DFT results

r2SCAN run on tetragonal CrB in I41/amd finished: log moment slope with log volume = 19.0, hydrostatic bulk modulus = 265 GPa [measured: CrB (Cmcm): bulk modulus 269 GPa (powder, X-ray diffraction under hydrostatic compression)]